r2SCAN predicts that a nickel dopant on an iridium site (next to 6 Al, 2 Ir and 3 Ta) in AlIrTa (space group P-62m) (substitution level 1/9) has a lattice constant a of 7.413 Å, a lattice constant c of 2.915 Å, a mean distance from the doped site to its 11 nearest neighbours of 2.663 Å and a change in volume per atom of -0.722 %.

BLYP gives Ca4PrO(BO3)3 (space group Cm) a lattice constant a of 8.271 Å, a lattice constant b of 16.330 Å, a lattice constant c of 3.669 Å and a cell angle β of 101.38 degrees. In the lab, it shows a = 8.135, b = 16.067, c = 3.602 Å (295 K, powder XRD, on the paper's own axes).